Within r²SCAN, Hf5BN4 (#87) is found to have a thermal expansion coefficient along the a axis at 300 K of 6.3 ×10⁻⁶ K⁻¹, an axial thermal expansivity (1/b)(db/dT) at 300 K of 6.3 ×10⁻⁶ K⁻¹ and a coefficient of thermal expansion (CTE) in the c direction at 300 K of 6.9 ×10⁻⁶ K⁻¹.

Within r2SCAN+rVV10, CuIn2AsTe2 (#119) is found to have a thermal expansion coefficient along the a axis at 300 K of 6.8 ×10⁻⁶ K⁻¹, an axial thermal expansivity (1/b)(db/dT) at 300 K of 6.8 ×10⁻⁶ K⁻¹ and a coefficient of thermal expansion (CTE) in the c direction at 300 K of 7.8 ×10⁻⁶ K⁻¹.

Within r²SCAN, Ba3Sc4O9 (R-3) is found to have a thermal expansion coefficient along the a axis at 300 K of 10.9 ×10⁻⁶ K⁻¹, an axial thermal expansivity (1/b)(db/dT) at 300 K of 10.9 ×10⁻⁶ K⁻¹ and a coefficient of thermal expansion (CTE) in the c direction at 300 K of 9.6 ×10⁻⁶ K⁻¹.

Within r²SCAN, orthorhombic perovskite SrHfO3 (#62) is found to have a thermal expansion coefficient along the a axis at 300 K of 2.3 ×10⁻⁶ K⁻¹, an axial thermal expansivity (1/b)(db/dT) at 300 K of 9.3 ×10⁻⁶ K⁻¹ and a coefficient of thermal expansion (CTE) in the c direction at 300 K of 12.0 ×10⁻⁶ K⁻¹. As measured, it has a linear thermal expansion coefficient of 11.3 10⁻⁶/K (orthorhombic perovskite, ceramic, 300 to 1100 K, average linear, high-temperature X-ray diffraction).

Within r²SCAN, AlB2-type NbB2 (P6/mmm) is found to have a thermal expansion coefficient along the a axis at 300 K of 3.4 ×10⁻⁶ K⁻¹, an axial thermal expansivity (1/b)(db/dT) at 300 K of 3.4 ×10⁻⁶ K⁻¹ and a coefficient of thermal expansion (CTE) in the c direction at 300 K of 12.3 ×10⁻⁶ K⁻¹. As measured, NbB2 (P6/mmm) has a linear thermal expansion coefficient of 5.51 10⁻⁶/K (polycrystal, in the basal plane, 298 to 1023 K, high-temperature X-ray diffraction) and a linear thermal expansion coefficient of 8.5 10⁻⁶/K (powder, along c, 300 K, high-temperature X-ray diffraction).

L10 FePd (P4/mmm) was studied in r²SCAN, where its thermal expansion coefficient along the a axis at 300 K equals 26.0 ×10⁻⁶ K⁻¹, its axial thermal expansivity (1/b)(db/dT) at 300 K equals 26.0 ×10⁻⁶ K⁻¹ and its coefficient of thermal expansion (CTE) in the c direction at 300 K equals -8.9 ×10⁻⁶ K⁻¹.

BaAu2S2 (#141) was studied in r2SCAN+rVV10, where its thermal expansion coefficient along the a axis at 300 K equals 16.2 ×10⁻⁶ K⁻¹, its axial thermal expansivity (1/b)(db/dT) at 300 K equals 16.2 ×10⁻⁶ K⁻¹ and its coefficient of thermal expansion (CTE) in the c direction at 300 K equals -4.7 ×10⁻⁶ K⁻¹.